First-principles data

1. Zn2MoO5 [C2], pressure: 6 GPa: DD-PBE0 calculated band gap 3.52 eV
2. 4Ha-niobium diselenide: r2SCAN+rVV10 plasma frequency 2.90 eV, rms Fermi velocity 3.50 ×10⁵ m/s, resistivity times mean free path 23.8 ×10⁻¹⁶ Ω m², lowest plasma frequency 0.95 eV, highest plasma frequency 3.49 eV, resistivity times mean free path along best axis 16.5 ×10⁻¹⁶ Ω m²; vs lab value: NbSe2 (P63/mmc): plasma energy = 1.21 eV (along c, conductivity sum rule to 8)
3. Y3P2Se [I4/mmm]: r²SCAN mean Bader basin volume (Y) 15.3 Å³, mean Bader basin volume (P) 31.3 Å³, mean Bader basin volume (Se) 30.6 Å³
4. IrNb4S8 [P63/mmc]: r²SCAN unscreened plasma energy of free electrons 1.73 eV, least unscreened plasma energy over polarisations 1.64 eV, lowest plasmon 22.01 eV, sunlight absorbed by an opaque piece 61 %, daylight through a 10 nm film 34 %, width of hyperbolic range 0.00 eV
5. La2Ag3ZnGa4 [P-4m2]: r²SCAN bulk modulus 82 GPa
6. Ti2TaC3 [P-3m1]: PBEsol energy of formation -0.89 eV/atom
7. CrSb2 (chromium diantimonide) [Pnnm]: r²SCAN largest spin moment within a sphere 3.09 μB, best other order less best altermagnet -115 meV per magnetic atom; vs lab value: ordered moment = 1.94 μB (for Cr, by neutron diffraction)
8. MgZn2O3 [Cmc21]: HSE06 calculated least direct gap 3.41 eV, density 4.73 g/cm³, energy above competing phases 25 meV/atom; vs lab value: MgZn2O3 (alloy, P63mc): band gap = 3.99 eV (film, optical transmission)
9. rutile-type osmium dioxide: r²SCAN energy of formation -1.05 eV/atom; vs lab value: formation enthalpy = -295.8 kJ/mol (298.15 K, solid-electrolyte emf with DSC heat capacity)
10. BaBiO3 (barium bismuthate) [R3], v_O⁰ (site 2 of 2), 30 atoms/cell: HSE12s calculated widest gap near the Fermi level 2.575 eV, calculated gap between filled and empty levels 2.575 eV
11. Zn2P2S6 (zinc phosphorus trisulfide) [C2/m], (001)-oriented surface, outermost layer 3 S, subsurface P, from the bulk band edges: HSE06 surface ionization energy 6.72 eV
12. Cs2ThPo3 [C2/m]: r2SCAN+rVV10 mean Bader charge (Cs) 0.74 e, mean Bader charge (Th) 1.96 e, mean Bader charge (Po) -1.14 e